Calculated properties

DD-r2SCANH predicts that Al7LiSi2N10 (space group P2_1) has a theoretical E_gap of 6.5 eV. rev-vdW-DF2 predicts that Na2ReNCl4 (space group P4mm) has a theoretical E_gap of 0.3 eV. rSCAN gives ScAg2 (space group I4/mmm) a theoretical E_gap of 0.0 eV. HSE06 hybrid DFT gives MgY2O2Br4 (space group P2_1/m) a theoretical E_gap of 5.2 eV. LDA (VWN) predicts that half-Heusler BiNiY (+3% biaxial strain in the (001) plane) (remark: doubtful: so small a gap may close between the k-points) has a theoretical E_gap of 0.0 eV. HSE06 hybrid DFT predicts that ThSO4F2 (space group C2/c) has a theoretical E_gap of 7.4 eV. r2SCAN meta-GGA gives intermetallic CsPt3Pb4 (space group R-3m) a theoretical E_gap of 0.0 eV. r2SCAN+rVV10 gives 6R-calcium disilicide a theoretical E_gap of 0.0 eV. When it is measured, the band gap is 0 eV (6-layer polytype, metallic, no gap). rev-vdW-DF2 predicts that strontium diazenide (space group I4/mmm) has a theoretical E_gap of 0.0 eV. HSE06 hybrid DFT gives CuFeO5As (space group C2/c) a theoretical E_gap of 3.2 eV. r2SCAN meta-GGA predicts that intermetallic MgHfPt2 (space group Fm-3m) has a theoretical E_gap of 0.0 eV. HSE06 hybrid DFT gives calcium magnesium bromide (CaMgBr4) (space group P2/m) a theoretical E_gap of 5.2 eV. PBE0@PBE predicts that cadmium(II) chloride (space group R-3m) has a theoretical E_gap of 5.5 eV. Experimentally, CdCl2 (R-3m) has a band gap of 6.4 eV (single crystal, near-normal-incidence reflectance). HSE06 hybrid DFT gives lithium metaphosphate (space group Cc) a theoretical E_gap of 7.6 eV. r2SCAN+U predicts that magnesium nickel cobalt oxide (Mg2NiCo2O5) (space group I4/mmm) has a theoretical E_gap of 3.0 eV. HSE06@PBE predicts that HfSi2O6 (space group C2) has a theoretical E_gap of 6.9 eV.